DFT results

Experiment gives O5V3 (P2/c) an ordered moment of 0.67 μB (for V, 1.5 K, neutron powder diffraction).
Q: What does r2SCAN+U give for high-temperature O5V3?
A: The largest atomic moment is 1.39 μB, the magnetisation is 0.71 T, the size of the spin polarisation at Fermi level is 100 % and the lead of parallel spins over the best other order is 23 meV per magnetic atom.

Task: estimate the r2SCAN+U result for Ba2CrO6Os (P-3m1, No. 164).
Answer: largest atomic moment 2.30 μB, magnetisation 0.00 T and lead of parallel spins over the best other order -246 meV per magnetic atom

Task: estimate the r2SCAN result for Pb3CuO3Br2 (C2/m).
Answer: largest atomic moment 0.54 μB, magnetisation 0.00 T and lead of parallel spins over the best other order -117 meV per magnetic atom

Task: estimate the r2SCAN+rVV10 result for CoRb2S2 (Ibam, No. 72).
Answer: largest atomic moment 2.26 μB, magnetisation 0.00 T and lead of parallel spins over the best other order -108 meV per magnetic atom